Reported measurements

## Mn2Mo3O8 (P63mc, with the two Mn sites' moments constrained to be equal, at 2 K, by neutron diffraction, on a powder, for Mn)
Measured results
ordered moment: 4.2 μB